Task: estimate the PET-MAD-S 1.6 (machine-learned potential) result for chalcopyrite CuInS2 [I-42d] (+1% biaxial strain in the (001) plane).
Answer: lowest zone-center optical phonon frequency (negative if imaginary) 63.92 cm^-1

Q: What does r2SCAN+rVV10 give for β-ZrNBr?
A: The energy above the convex hull is 0.0 meV/atom, the atomization energy per atom is 6.03 eV/atom and the crystallographic density Dx is 5.47 g/cm3.

Task: estimate the DFT-r2SCAN result for the (110) surface of LaMg3 [Fm-3m].
Answer: work function Φ 3.57 eV

Q: What does QSGW give for rhombohedral B4C (r2SCAN-optimized structure)?
A: The calculated energy gap is 2.93 eV.
As measured, it has a band gap of 2.1 eV (rhombohedral, 298 K, listed as direct).

Task: estimate the DFT-r2SCAN result for the (31-2) surface of CaAgZn [C2/m].
Answer: surface energy per unit area 0.77 J/m^2

Q: What does DFT-PBEsol give for tetragonal YMnNiGe2 (yttrium manganese nickel germanide) [No. 119]?
A: The DOS near EF (about ±0.2 eV) is 0.847 states/eV per atom, the DOS spin polarization near EF is -2.66 %, the Hill-averaged shear modulus GH is 52.91 GPa, the VRH Young's modulus is 136.4 GPa, the c11 is 170.0 GPa and the c12 is 54.97 GPa.

Task: estimate the DFT-HSE06 result for monoclinic ordered In0.5Al0.5Se [No. 8].
Answer: calculated energy gap 1.10 eV

Task: estimate the WC result for the (001) surface of Sc4In2O [I4/mmm] (15.1 Å film).
Answer: DOS near EF (about ±0.2 eV) 0.565 states/eV per atom

Task: estimate the r2SCAN+rVV10 result for orthorhombic Ta3Se7 (tantalum selenide) [No. 59] (without spin polarization).
Answer: V/N 22.3 A^3/atom

Task: estimate the DFT-r2SCAN result for cubic NaTaF6 (sodium tantalum fluoride) [No. 225].
Answer: effective mass of electrons 18.00 m_0

Task: estimate the DFT-r2SCAN result for orthorhombic Zr3PN [No. 63].
Answer: Re(ε) at 633 nm -1.6 and ε″(633 nm) 20

Q: What does DFT-HSE06 give for triclinic C5H8NO8PSr2 [No. 2]?
A: The calculated monolayer band gap is 5.88 eV.

Q: What does DFT-r2SCAN give for hexagonal Mg2RhGe (magnesium rhodium germanide) [No. 194]?
A: The imaginary dielectric function ε2 (interband only) at 0.5 eV is 8.1, the imaginary dielectric function ε2 (interband only) at 0.75 eV is 24, the imaginary dielectric function ε2 (interband only) at 1 eV is 20, the imaginary dielectric function ε2 (interband only) at 1.25 eV is 16, the imaginary dielectric function ε2 (interband only) at 1.5 eV is 13 and the imaginary dielectric function ε2 (interband only) at 2 eV is 15.

Task: estimate the DFT-r2SCAN result for cubic intermetallic FePd7 [No. 225].
Answer: shear modulus of elasticity 61.8 GPa, modulus of elasticity in tension 167 GPa, negative ratio of transverse to axial strain 0.35, crystallographic density Dx 11.3 g/cm3, B 187 GPa and universal anisotropic index 0.72

Q: What does HSE06+SOC give for rhombohedral As2TeSe2 [No. 160]?
A: The S_undoped(600 K) with DOS scattering is -540 μV/K and the S_undoped(900 K) with DOS scattering is -356 μV/K.

Q: What does DFT-r2SCAN give for monoclinic Cu2GeS3?
A: The electronic contribution to the dielectric constant from r2SCAN is 10.66.

Q: What does r2SCAN+SOC give for orthorhombic intermetallic Fe5Co6Ir [No. 65]?
A: The spin-only magnetisation is 2.23 T.

Q: What does r2SCAN+U+rVV10 give for monoclinic CuMn3Br8 (copper manganese bromide) [No. 12]?
A: The calculated energy gap is 0.30 eV.

Task: estimate the r2SCAN+U result for monoclinic NiTi(PO4)2 [No. 11].
Answer: Vzz at the Ni nucleus -8.80 ×10²¹ V/m², Ni-site field-gradient asymmetry parameter 0.02, magnitude of the Ni quadrupole coupling constant 34.5 MHz, maximum nickel nuclear quadrupole resonance (NQR) frequency 17.2 MHz, Vzz at the Ti nucleus 5.39 ×10²¹ V/m² and Ti-site field-gradient asymmetry parameter 0.86

Q: What does r2SCAN+rVV10 give for monoclinic NiSn2Te3 (nickel tin telluride) [No. 8]?
A: The energy relative to competing phases is 34 meV/atom.

Task: estimate the DFT-r2SCAN result for gamma-ZrH.
Answer: percentage lattice strain Δa/a at 1% volume dilatation 0.39 and percent c-axis strain at 1% volumetric strain 0.22

Q: What does DFT-r2SCAN give for orthorhombic intermetallic MnRh4Zn3 [No. 47]?
A: The local magnetic moment on Mn is 3.67 Bohr magnetons.

Task: estimate the DFT-HSE06 result for F on O's site in SrAl2O4 [P21] (site 2a at 0.1 0.51 0.73).
Answer: E(+/-) - E_VBM 5.29 eV and E_CBM - E(+/-) 0.66 eV

Q: What does DFT-r2SCAN give for orthorhombic intermetallic MgIrPdZn [No. 47]?
A: The magnitude of the Pd quadrupole coupling constant is 73.0 MHz, the maximum palladium nuclear quadrupole resonance (NQR) frequency is 20.7 MHz, the Vzz at the Zn nucleus is -3.90 ×10²¹ V/m², the Zn-site field-gradient asymmetry parameter is 0.83, the magnitude of the Zn quadrupole coupling constant is 11.5 MHz and the maximum zinc nuclear quadrupole resonance (NQR) frequency is 3.13 MHz.

Q: What does AM05 give for trigonal Na2LiRhH6 (sodium lithium rhodium hydride) [No. 164] (-1.6% equibiaxial strain in (0001))?
A: The ΔE vs. the undeformed cell is 1.400 meV/atom and the mean in-plane stress (negative in compression) is -1.007 GPa.

Task: estimate the r2SCAN+U result for YbMn2O5 [Pbam].
Answer: V/N 10.7 A^3/atom
Experimentally, it has a volume of 10.71 Å³/atom (diffraction).

Q: What does DFT-HSE06 give for orthorhombic ordered RhSb0.5As0.5 [No. 31]?
A: The calculated energy gap is 0.00 eV.

Task: estimate the r2SCAN+rVV10 result for cubic Ba2ZnUO6 (barium zinc uranium oxide) [No. 225].
Answer: net magnetization 0.00 μB per atom

Q: What does DFT-HSE06 give for tetragonal Ru2Ge3 (ruthenium germanide) [No. 116]?
A: The calculated lowest direct bandgap is 0.78 eV and the calculated band gap with SOC is 0.78 eV.
Experimentally, it has a band gap of 0.34 eV (tetragonal (high-temperature), high-temperature phase, from resistivity, resistivity vs temperature) and a band gap of 0.34 eV (high-temperature, thermal gap).

Q: What does r2SCAN with HSE06 band edges give for substitutional C on the N site in triclinic Hf2ON2 [No. 1] (1a (0.98, 0.2, 0.92))?
A: The free-to-bound emission linewidth at room temperature (electron capture in charge state 0) is 0.52 eV.

Task: estimate the DFT-r2SCAN result for rhombohedral intermetallic CoNi4 [No. 166] (remark: metallic, and in good metals electrons carry most of the heat).
Answer: B/G 2.09, longitudinal wave speed cL 6.26 km/s, S-wave velocity VS 3.38 km/s, Debye sound velocity vD 3.78 km/s, T_Debye 512 K and minimum lattice thermal conductivity 1.5 W/mK

Task: estimate the DFT-r2SCAN result for tetragonal CaScSe2 (calcium scandium selenide) [No. 129].
Answer: partial DOS of Ca 3d states at EF per eV and Ca atom 0.097, partial DOS of Sc 3d states at EF per eV and Sc atom 1.15 and partial DOS of Se 4p states at EF per eV and Se atom 0.040